B2AsP [P3m1], m/n superlattice, m = 4, n = 4 / DFT (PBEsol) / κl,avg (300 K): 317.6 W m-1 K-1 / in-plane (⊥ c) lattice thermal conductivity at 300 K: 428.3 W m-1 K-1 / lattice thermal conductivity κL along c at 300 K: 96.29 W m-1 K-1 / average lattice thermal conductivity of the isotopically pure crystal at 300 K: 344.4 W m-1 K-1
CdTe / r2SCAN meta-GGA / κl,avg (300 K): 6.502 W m-1 K-1 / average lattice thermal conductivity of the isotopically pure crystal at 300 K: 6.642 W m-1 K-1; vs experiment: thermal conductivity 7.5 W/(m K) (300 K)
LiScAuGa [F-43m] / r2SCAN meta-GGA / κl,avg (300 K): 5.855 W m-1 K-1 / average lattice thermal conductivity of the isotopically pure crystal at 300 K: 5.928 W m-1 K-1
t-ZrO2 / PET-MAD-S 1.6 (machine-learned potential) / κl,avg (300 K): 4.826 W m-1 K-1 / in-plane (⊥ c) lattice thermal conductivity at 300 K: 5.274 W m-1 K-1 / lattice thermal conductivity κL along c at 300 K: 3.932 W m-1 K-1 / average lattice thermal conductivity of the isotopically pure crystal at 300 K: 4.841 W m-1 K-1; vs experiment: thermal conductivity 2.3 W/(m K) (TZP ceramic), thermal conductivity 2.5 W/(m K) (tetragonal, ceramic, 293 K, Y2O3-stabilised (Y-TZP)), thermal conductivity 3 W/(m K) (tetragonal (Y-TZP), ceramic, yttria-stabilised)
zinc-blende SnC [F-43m] / DFT (PBEsol) / κl,avg (300 K): 155.2 W m-1 K-1 / average lattice thermal conductivity of the isotopically pure crystal at 300 K: 315.1 W m-1 K-1
Ga2PN [Pmc21] / PET-MAD-S 1.6 (machine-learned potential) / κl,avg (300 K): 56.14 W m-1 K-1 / average lattice thermal conductivity of the isotopically pure crystal at 300 K: 58.05 W m-1 K-1
wurtzite ZnS [P63mc] / r2SCAN meta-GGA / κl,avg (300 K): 37.38 W m-1 K-1 / in-plane (⊥ c) lattice thermal conductivity at 300 K: 37.39 W m-1 K-1 / lattice thermal conductivity κL along c at 300 K: 37.38 W m-1 K-1 / average lattice thermal conductivity of the isotopically pure crystal at 300 K: 41.60 W m-1 K-1; vs experiment: ZnS (cubic, F-43m): thermal conductivity 0.27 W/(cm K) (300 K); ZnS (phase not stated): thermal conductivity 27 W/(m K) (grade ZnS(m)); ZnS (wurtzite, P63mc): thermal conductivity 27 W/(m K) (in the basal plane)
InAl3Sb4 [R3m] / PET-MAD-S 1.6+D3(BJ) (machine-learned potential) / κl,avg (300 K): 14.61 W m-1 K-1 / in-plane (⊥ c) lattice thermal conductivity at 300 K: 17.73 W m-1 K-1 / lattice thermal conductivity κL along c at 300 K: 8.377 W m-1 K-1 / average lattice thermal conductivity of the isotopically pure crystal at 300 K: 14.79 W m-1 K-1
HfTiGe2O8 [Cmmm] / r2SCAN meta-GGA (remark: doubtful: two programs disagree under PBEsol) / κl,avg (300 K): 13.33 W m-1 K-1 / average lattice thermal conductivity of the isotopically pure crystal at 300 K: 13.47 W m-1 K-1
Cs2Na2SeTe [P4mm] / PET-OMAD-S (machine-learned potential) / κl,avg (300 K): 0.687 W m-1 K-1 / in-plane (⊥ c) lattice thermal conductivity at 300 K: 0.797 W m-1 K-1 / lattice thermal conductivity κL along c at 300 K: 0.466 W m-1 K-1 / average lattice thermal conductivity of the isotopically pure crystal at 300 K: 0.688 W m-1 K-1
wurtzite CdO [P63mc] / DFT (PBEsol) / κl,avg (300 K): 14.15 W m-1 K-1 / in-plane (⊥ c) lattice thermal conductivity at 300 K: 12.51 W m-1 K-1 / lattice thermal conductivity κL along c at 300 K: 17.43 W m-1 K-1 / average lattice thermal conductivity of the isotopically pure crystal at 300 K: 14.69 W m-1 K-1